First-principles data

## Pd5Hg (space group P4/mmm)
r²SCAN+rVV10 results
remark: doubtful
D(E) averaged from about 0.2 eV below to about 0.2 eV above EF: 1.212 states/eV per atom

## ThAl3 (space group P63/mmc)
r²SCAN results
Bader partial charge averaged over Th sites: 1.27 e
Bader partial charge averaged over Al sites: -0.42 e

## BiBrCl4 (space group C2/c)
r²SCAN+rVV10 results
hole density-of-states effective mass: 8.1 m₀
valence-band effective DOS at 300 K: 5.7e+20 per cm³
VB1–VB2 splitting: 0.12 eV

## Lu3Os4Si13 (space group Pm-3n)
r²SCAN results
imaginary part of the interband dielectric function at 0.5 eV: 31
imaginary part of the interband dielectric function at 0.75 eV: 26
imaginary part of the interband dielectric function at 1 eV: 19
imaginary part of the interband dielectric function at 1.25 eV: 15
imaginary part of the interband dielectric function at 1.5 eV: 14
imaginary part of the interband dielectric function at 2 eV: 20

## ordered Mg0.5Hg0.5S (space group Pmc21)
r²SCAN results
hole effective mass mh* harmonically averaged over directions: 0.567 m₀
E − E(P-4m2): -1.78 meV/atom

## Na3GdI2Br4 (space group P21/c), (0 1 1) face
r²SCAN results
E_surf: 0.16 J/m^2

## Ca4SbNSe (space group Cmcm)
r²SCAN+rVV10 results
energy above hull (E_hull): 83 meV/atom
cohesion energy: 4.27 eV/atom
ρ_calc: 3.64 g/cm³
DFT+SOC formation energy: -1.535 eV/atom

## Ca2PbBr6 (space group C2/m), -1.2% biaxial strain in the (001) plane
r²SCAN+D3(BJ) results
E_strained − E_unstrained: 0.924 meV/atom
mean in-plane stress σ∥ (positive = tensile): -0.370 GPa

## P63/mmc WB2(10-12) on Fm-3m TiN(100)
r²SCAN+rVV10 results
interface separation energy: 2.61 J/m^2
minimum interfacial distance: 2.07 angstrom
work function of WB2 minus that of TiN: 1.92 eV

## Li3LuBr6 (space group C2)
an estimate of Ce³⁺'s light (r²SCAN+U ΔSCF and a learned potential's force constants, scaled to measurement) results
estimated Eem (Ce³⁺, 5d→4f): 3.34 eV

## Mg2ZnAl (space group Pmmm)
r²SCAN results
Mg–Mg nearest-neighbor distance: 2.91 angstrom
minimum magnesium–zinc bond distance d_min: 2.93 angstrom
minimum zinc–aluminum bond distance d_min: 2.95 angstrom

## rocksalt CaO (space group Fm-3m), -2.4% (110) biaxial strain
rigid-ion Morse (force field) results
average volume per atom: 13.2 Å³ per atom
measured: unstrained CaO (Fm-3m): volume = 13.97 Å³/atom (293 K, diffraction)

## Pa4AmO10 (space group R-3m)
r²SCAN results
Am local moment: 5.66 Bohr magnetons

## CaRhPd2In4 (space group R-3m)
r²SCAN results
unscreened Drude plasma energy: 4.83 eV
lowest principal unscreened plasma frequency: 3.17 eV
energy of the lowest-lying plasmon: 11.90 eV
plasmonic figure of merit −ε′/ε″ at 633 nm: 0.48
solar-weighted absorptance of an optically thick sample: 40 %
T_vis of a 10 nm film: 38 %

## BaLu2O2 (space group I4/mmm)
BLYP results
remark: doubtful: it includes the strain energy of another functional's geometry
ΔHf: -2.39 eV/atom

## KH2C10O8S4 (space group P-1)
r²SCAN results
elastic stiffness C24: 4.5 GPa
elastic stiffness C25: -1.3 GPa
elastic stiffness C26: 4.8 GPa
elastic stiffness C34: 2.9 GPa
elastic stiffness C35: -10.9 GPa
elastic stiffness C36: -0.3 GPa

## InSiTe3 (space group P-31m), O on Te's site, in the growth that favours it most
r²SCAN+rVV10 with HSE06 band edges results
defect formation energy of the +2 charge state for EF at the valence band edge: 2.12 eV
defect formation energy of the +1 charge state for EF at the valence band edge: 2.65 eV
defect formation energy of the 0 charge state for EF at the valence band edge: 2.36 eV

## Sc4Bi3 (space group I-43d)
r²SCAN+rVV10 results
log-log slope of magnetic moment versus volume: 0.29
K: 69.4 GPa

## La8CoSn2 (space group C2/m)
r²SCAN results
remark: metallic, and in good metals electrons carry most of the heat
Pugh's ductility index (B/G): 2.44
longitudinal wave speed cL: 3.11 km/s
shear wave velocity: 1.60 km/s
mean sound velocity vm: 1.79 km/s
θ_Debye: 170 K
minimum lattice thermal conductivity: 0.36 W/m·K

## BeAs2 (space group C2/c)
r²SCAN results
VB1–VB2 splitting: 0.00 eV

## CaRh4O8 (space group R-3m)
r²SCAN results
ΔHf: -1.26 eV/atom

## CH6CdI3N3 (space group P21/c)
r²SCAN+rVV10 results
calculated minimum direct band gap: 3.06 eV
calculated band gap with SOC: 2.80 eV

## RuRhPtAl (space group F-43m)
PET-OMat-S (machine-learned potential) results
remark: without LO-TO splitting
highest Γ-point phonon frequency: 249 cm^-1

## BaSrZn2O2Se2 (space group P3m1), (11-20) surface, ending in BaSrZn2O2Se2 over BaSrZn2O2Se2, from the bulk band edges
r²SCAN results
VBM depth below vacuum: 4.53 eV

## Ce2(CN2)NBr (space group Cmmm)
r²SCAN results
electron effective mass along the b axis: 0.92 m₀
electron effective mass me* along the c direction: 1.2 m₀
me*[100]: 1.5 m₀

## KErO2 (space group R-3m), F incorporated on the O sublattice (FO)
r²SCAN with HSE06 band edges results
remark: further charges may be stable
number of unpaired electrons in the +1 charge state: 0.00
number of unpaired electrons in the 0 charge state: 1

## HgGa4P4Se (space group R3m), P vacancy, site 3a at 0 0 0.05
HSE06 results
remark: further charges may be stable
(1+/0) thermodynamic transition level above the valence band edge: 0.59 eV
donor ionization energy (1+/0): 1.05 eV
acceptor ionization energy (0/1-): 1.08 eV
(0/1-) thermodynamic transition level below the conduction band edge: 0.55 eV
(1-/2-) thermodynamic transition level above the valence band edge: 1.60 eV
(1-/2-) thermodynamic transition level below the conduction band edge: 0.04 eV

## Mg2Nb2O7 (space group C2/m)
PBEsol results
bulk modulus: 107 GPa

## W (110) [Im-3m]/TaN (100) [Fm-3m] interface, lattice match 2
r²SCAN+rVV10 results
interface separation energy: 3.89 J/m^2
minimum interfacial distance: 2.31 angstrom
work function of W minus that of TaN: 1.95 eV

## BaSi2S5 (space group R-3c)
r²SCAN results
ΔHf: -1.29 eV/atom

## gamma-CuBr (space group F-43m)
HSEsol results
remark: without LO-TO splitting
highest Γ-point phonon frequency: 143 cm^-1
measured: highest zone-centre phonon = 135 cm⁻¹ (77 K, inelastic neutron scattering)

## VRh2Pt4 (space group C2/m)
r²SCAN results
spin polarization at the Fermi level: 0.0 %